Calculated properties

| crystal | space group | case | functional | result | experimental value |
|---|---|---|---|---|---|
| Pt₃Co₃Ti₂ | Pmmm | - | DFT (r2SCAN) | mean Bader atomic volume of titanium 8.8 Å3; mean Bader atomic volume of cobalt 11.6 Å3; mean Bader atomic volume of platinum 18.3 Å3 | - |
| V₂H | C222 | - | DFT (PBEsol) | incompressibility 201 GPa | VH0.5 (alloy): bulk modulus 193.5 GPa (298 K, DAC XRD compression) |
| Heusler ScPd2Sn | Fm-3m | - | DFT (r2SCAN) | 1D u_rms(Sc) at 298 K 0.088 Å; 1D u_rms(Pd) at 298 K 0.122 Å; 1D u_rms(Sn) at 298 K 0.090 Å | - |
| ordered SnS₀.₇₅Se₀.₂₅ | Amm2 | - | r2SCAN+rVV10 | calculated Eg^dir 0.764 eV | SnS0.75Se0.25 (alloy, orthorhombic, Pnma): smallest direct gap 1.2 eV (film, UV-Vis transmission) |
| SrMg2InZn | I4mm | on the lattice of SrMg2InSn | DFT (r2SCAN) | ⟨dNN⟩ 2.969 Å; mean distance between the zinc site and the 5 closest atoms 2.854 Å | - |
| Ga₅IrMg | P4/mmm | - | DFT (r2SCAN) | N(EF) including spin-orbit coupling 0.25 per eV per atom | - |
| NSe | C2/c | at 2 gigapascals | HSE06+D3(BJ) | calculated Eg^dir 2.733 eV | - |
| HgPt2Se3 | P-3m1 | - | DFT (r2SCAN) | unscreened free-carrier plasma energy ħω_p 1.72 eV; smallest principal value of unscreened ħω_p 1.35 eV; percentage of solar radiation absorbed by an opaque slab 51 %; light transmittance τv of a 10 nm layer 25 %; mean ε2 over 800–2500 nm (interband only, no Drude term) 24 | - |